Computed values

Compound	Symmetry	System	Functional	Remark	Result	measured
Sr2GeSe4	P21	-	r2SCAN+rVV10 shifted to the HSE06 gap	-	zero-frequency electronic refractive index 2.37; electronic part of the relative permittivity (ε_el) 5.61; refractive index n (λ = 589 nm) 2.53; zero-frequency electronic birefringence Δn(0) 0.017; optical anisotropy Δn (589 nm) 0.014; direct absorption onset at α = 1 μm⁻¹ 2.65 eV	-
CaPaNb2O8	I-4	-	DFT-r2SCAN	-	electric field gradient V_zz at Ca -0.52 ×10²¹ V/m²; quadrupole asymmetry parameter for calcium 0.00; magnitude of C_Q(Ca) 0.512 MHz; highest Ca NQR frequency 0.110 MHz	-
In4BP5	R3m	using the Ga4BP5 cell parameters	r2SCAN+SOC	-	electronic DOS in a window of about ±0.2 eV centered on the Fermi energy 0.021 states/eV per atom	-
BaSrLaBiO6	Pc	-	DFT-HSE06	-	V/N 16 Å3/atom	-
NiIr7	Fm-3m	-	mBEEF	-	V/N 13 Å3/atom	-
Ca4Rh7As6	Im-3m	-	DFT-r2SCAN	-	elastic stiffness C11 195 GPa; elastic stiffness C12 85.9 GPa; elastic stiffness C44 81.0 GPa	-
Li8TaNb7O24	R3	W-on-Nb substitution (W_Nb), 9b site (0.17, 0.83, 0.11)	DFT-HSE06	-	E_ZPL (hole capture, initial charge 0) 4.18 eV; d_FC (hole capture, initial charge state 0) 0.96 eV; mean energy of the phonons coupled to hole capture by a centre of charge 0 84 meV; lower-bound estimate of the Huang–Rhys parameter S for hole trapping in charge state 0 11.4; classical barrier height E_b for nonradiative h⁺ capture at q = 0 2.69 eV; PL peak position for radiative hole capture by the 0 charge state 3.22 eV	-
Sc5Ga3	P63/mcm	-	HSEsol	-	heat of formation -0.6 eV per atom	formation enthalpy = -475.2 kJ/mol (powder, 298 K, direct synthesis calorimetry)
CuInZrSe2S	Cmcm	-	DFT-r2SCAN	-	centre of the most intense infrared absorption band 107 cm^-1; absolute infrared intensity of the most intense band 1028 km/mol; total infrared absorption intensity 3432 km/mol; highest polar longitudinal optical phonon frequency 297 cm^-1	-
LiCoP3O9	P212121	-	r2SCAN+U	-	energy separation between the spin-up and spin-down valence band maxima 0.64 eV; energy of the other spin channel's band edge above the conduction band minimum 1.43 eV	-
BaMgPt2Zn	I-4m2	-	DFT-r2SCAN	-	compression modulus 79 GPa	-
Y2CoRhAl4	Amm2	-	DFT-r2SCAN	-	hyperbolic window width 0.00 eV; avg. Im ε_inter for λ from 800 to 2500 nm 31	-
ZrO2(101) (P42/nmc)/CaZn2As2(0001) (P-3m1)	-	-	r2SCAN+rVV10 with HSE06 band edges	-	valence band offset (film relative to the substrate) -4.24 eV; conduction band offset (film relative to the substrate) 0.244 eV	-
Ba3O2Cl2	C2/m	-	r2SCAN+SOC	-	spin splitting of the valence band 0.00 meV; linear-in-k valence-band spin-splitting parameter 0.00 eV Å; spin-splitting energy ΔE (CB) 0.00 meV; linear spin-splitting coefficient of the conduction band 0.00 eV Å	-
La4CSb2	I4/mmm	-	r2SCAN+rVV10	-	real permittivity ε′ at 633 nm 8.2; ε_2 at 633 nm 8.7	-
Zr2PdPtAl2	P-6m2	-	DFT-r2SCAN	-	resistivity–mean free path product along the worst axis 22.7 ×10⁻¹⁶ Ω m²	-
Co2Ge3SbO12	Cmm2	-	r2SCAN+U	-	largest atomic magnetic moment 0.90 μB; energy by which FM order is favored over the best competing order -3 meV per magnetic atom	-
Y2CuP	Amm2	-	DFT-r2SCAN	-	average atomic basin volume of yttrium from Bader analysis 16.9 Å3; average atomic basin volume of copper from Bader analysis 23.3 Å3; average atomic basin volume of phosphorus from Bader analysis 26.6 Å3	-
Cs3NaCr2Br9	P-3m1	-	r2SCAN+U+rVV10	-	VB effective density of states at 300 K 2.1e+20 cm^-3; energy offset ΔE to the next same-spin valence band 1.11 eV; splitting between the highest spin-up and highest spin-down valence states 1.16 eV	-
AgHg2InS4	I-42m	electron transport	r2SCAN+SOC	The undoped crystal's own electrons and holes change the coefficient by 10 μV/K or more up to 10¹⁸ per cm³ at 600 K and up to 10¹⁹ at 900 K, and the second set's often at heavier doping and lower temperature too. Those values hang on the gap, and on giving electrons and holes the same relaxation time. r2SCAN usually makes a gap too narrow. HSE06 gives these bands a gap of 0.90 eV	thermopower at 900 K for a doping level of 1e+18 cm⁻³ -128 uV/K; thermopower at 900 K for a doping level of 1e+19 cm⁻³ -134 uV/K	-
CaCoB14	Imma	-	DFT-r2SCAN	-	electric field gradient V_zz at Ca 3.50 ×10²¹ V/m²; quadrupole asymmetry parameter for calcium 0.45; magnitude of C_Q(Ca) 3.46 MHz; highest Ca NQR frequency 0.725 MHz; electric field gradient V_zz at Co 7.00 ×10²¹ V/m²; quadrupole asymmetry parameter for cobalt 0.89	-
Sr5Pt2CuAgSb4Cl2	P3m1	-	r2SCAN+rVV10	with most of the surface rearranged	particle elongation (Gibbs–Wulff construction) 1; flatness of the Wulff construction 1.67; Wulff area fraction of the main facet family 32 %; area-weighted mean surface energy from the Wulff construction 0.53 J m⁻²; formation energy at a particle size of 5 nm -1.042 eV per atom; sphericity (Wulff construction) 0.89	-
CaRh4P3	P4/mmm	-	DFT-r2SCAN	-	Fermi-level DOS projected onto Ca 3d orbitals (per eV per Ca atom) 0.18; Fermi-level DOS projected onto Rh 4d orbitals (per eV per Rh atom) 0.44; Fermi-level DOS projected onto P 3p orbitals (per eV per P atom) 0.20	-
Mg2TiO4	C2/m	-	HSE06+BSE	-	E_b (lowest direct exciton) 1.052 eV; first bright exciton energy E_X 3.654 eV; RI at 589 nm (incl. excitons) 2.127	Mg2TiO4 (cubic, Fd-3m): refractive index = 1.959 (at 589 nm)
In2BAlAs4	R3m	-	PET-OMAD-S (machine-learned potential)	-	second-order elastic constant C44 26.05 GPa; ν_H 0.312; Vickers hardness (empirical model) 4.267 GPa; longitudinal wave speed c_L in a polycrystal 4.502 km s⁻¹; polycrystalline shear wave velocity 2.355 km s⁻¹; elastic Debye temperature θ_D 275.4 K	-
Eu2Mn5Al12	R-3m	-	DFT-r2SCAN	-	average QTAIM charge of Eu 1.18 e; average QTAIM charge of Mn -0.78 e; average QTAIM charge of Al 0.13 e	-
P4/nmm ZrS(001) on P-62m TaN(10-10)	-	-	r2SCAN+rVV10	-	work of separation W_sep 2.26 J m⁻²; shortest interfacial contact distance 2.05 Å; Φ(film) − Φ(substrate) -1.34 eV	-
In3AsSe3	Pmn21	electron transport	HSE06+SOC	-	thermopower at 300 K for a doping level of 1e+18 cm⁻³ -228 uV/K; thermopower at 300 K for a doping level of 1e+19 cm⁻³ -79 uV/K; thermopower at 300 K for a doping level of 1e+20 cm⁻³ -21 uV/K	-
Mg4HgSiB4	P-6m2	-	DFT-r2SCAN	-	V/N 13 Å3/atom	-
KTlWS4	P21/m	-	r2SCAN+rVV10 shifted to the HSE06 gap	-	direct absorption onset at α = 1 μm⁻¹ 2.91 eV; theoretical onset energy in excess of the band gap E_g 0.27 eV; direct absorption onset at α = 10 μm⁻¹ 3.09 eV; optical absorption coefficient for vertical transitions at a wavelength of 589 nm 0.00 per μm; photovoltaic efficiency limit of a 0.5 μm film from direct optical transitions 5.2 %	-
PdSeO3	C2/m	at 600 K	r2SCAN+rVV10	-	median phonon MFP for thermal transport 7.8 nm; median phonon group velocity (heat-carrying modes) 2.1 km s⁻¹; median heat-carrier lifetime 3.1 ps	-
Y2Ag5F12	C2/m	-	DFT-HSE06	-	theoretical minimum direct band gap 1.97 eV	-